AsSeTh [P4/nmm] by PBEsol → density ρ 9.14 g cm⁻³, total density of states (TDOS) at E_F 0.42 per eV per atom
Rb3TmU3O12 [R-3m], temperature: 300 by r2SCAN → maximum directional lattice thermal conductivity at 300 K from the Boltzmann transport equation with r2SCAN 4.28 W/(m K), direction-averaged phonon thermal conductivity of the isotopically pure crystal at 300 K from the Boltzmann transport equation with r2SCAN 3.90 W/(m K), four-phonon contribution to the total scattering rate of heat-carrying phonons at 300 K (BTE, r2SCAN) 7 %, Λ at κ_cum/κ_L = 0.5 (r2SCAN phonon BTE, 300 K) 18.7 nm
Sc3AlN4 [R-3m] by PBEsol → lowest optical phonon frequency at Γ (imaginary shown as negative) 150.9 cm-1, κ_l,avg (300 K) 21.05 W/(m K), in-plane (⊥ c) lattice thermal conductivity at 300 K 21.98 W/(m K), lattice thermal conductivity parallel to c (300 K) 19.19 W/(m K), isotopically pure lattice thermal conductivity κ_pure at 300 K, averaged over x, y and z 21.06 W/(m K)
CsS3Ta [Pna21] by r2SCAN → density ρ 4.47 g cm⁻³, cohesive energy of the solid 4.87 eV per atom
Bi3Ca2Tl3 [Pmmm] by r2SCAN+rVV10 → density ρ 9.33 g cm⁻³, ΔE vs. competing phases 43 meV atom⁻¹, cohesive energy of the solid 2.83 eV per atom, total density of states (TDOS) at E_F 0.38 per eV per atom
Janus SSeSn, two-dimensional structure, 1L by PET-OMat-S+D3(BJ) (machine-learned potential) → cleavage energy E_cl 0.33 J/m^2
Cu2CdGeS4 [Cmc21] by HSE06 → theoretical E_g (direct) 1.44 eV [experiment: Cu2CdGeS4 (orthorhombic wurtzite-like, Pmn21): band gap = 2.05 eV (quoted from earlier experiment)]
AgF4H3 [C2/m] by r2SCAN+D4 → density ρ 3.17 g cm⁻³
MgCl2 [I-42d] by r2SCAN+rVV10 → density ρ 1.98 g cm⁻³, cohesive energy of the solid 3.58 eV per atom [experiment: MgCl2 (R-3m): density = 2.325 g/cm³ (298 K), cohesive energy = 1032.4 kJ/mol (298 K)]
BaCu2Se2 [I4/mmm] by r2SCAN+rVV10 → E_form -1.04 eV per atom
ordered PbZr0.5Ti0.5O3 [I4mm] by r2SCANh → E_form -2.62 eV per atom
Al4NP3 [R3m] by PET-MAD-S 1.6 (machine-learned potential) → E_form -0.70 eV per atom
SnGeO3 [R-3] by r2SCAN+rVV10 → theoretical E_g (direct) 3.29 eV
indium(I) chloride [Cmcm] by HSE06 → theoretical E_g 1.44 eV
LaLu2Pt2 [Pnma] by PBEsol → density ρ 11.80 g cm⁻³, total density of states (TDOS) at E_F 0.75 per eV per atom
BaGe12Pt4 [Im-3] by r2SCAN → volume 19.5 Å^3/atom
C15b Ni5Zr by r2SCAN → largest site-resolved magnetic moment 0.70 μB, μ_0M_s 0.25 T, magnitude of the spin polarisation P at the Fermi energy 61 %, energy of the lowest non-ferromagnetic order relative to the ferromagnetic state 63.4 meV per magnetic atom
Mg3NiO4 [Pm-3m] by r2SCAN+U+rVV10 → volume 9.2 Å^3/atom
Nb3Pd [Pm-3n] by r2SCAN → density ρ 9.23 g cm⁻³, ΔE vs. competing phases 23 meV atom⁻¹, cohesive energy of the solid 6.01 eV per atom, total density of states (TDOS) at E_F 1.04 per eV per atom
dimanganese phosphide [P4/nmm] by r2SCAN → largest site-resolved magnetic moment 3.45 μB, μ_0M_s 0.00 T, magnitude of the spin polarisation P at the Fermi energy 0.0 %, energy of the lowest non-ferromagnetic order relative to the ferromagnetic state -91.1 meV per magnetic atom [experiment: Mn2P (hexagonal, P-62m): ordered moment = 0.02 μB (for Mn, 4.2 K, Mn I site)]
Al17Mo4S32 [P-42m] by r2SCAN → density ρ 2.90 g cm⁻³, ΔE vs. competing phases 54 meV atom⁻¹, cohesive energy of the solid 4.48 eV per atom
chromium diphosphide [Pnnm] by r2SCAN+rVV10 → density ρ 4.21 g cm⁻³, ΔE vs. competing phases 10 meV atom⁻¹, cohesive energy of the solid 4.05 eV per atom
scheelite-type zirconium germanate by r2SCAN → ω_max(Γ) without LO-TO splitting 794 cm-1, position of the strongest Raman peak between 120 and 400 cm⁻¹ 373 cm-1, scattering efficiency S of the strongest band at Raman shifts from 120 to 400 cm⁻¹ 129.3 10⁻⁹ per cm and steradian, Raman efficiency summed over all non-longitudinal modes between 120 and 400 cm⁻¹ 223.4 10⁻⁹ per cm and steradian, area of the dominant Raman band in the 120–400 cm⁻¹ window normalised to the whole-spectrum area 26 % [experiment: highest zone-centre phonon = 802 cm⁻¹ (powder, Raman spectroscopy)]
lithium carbodiimide [I4/mmm] by optB86b-vdW → hole eff. mass (directional harmonic avg.) 1.139 m₀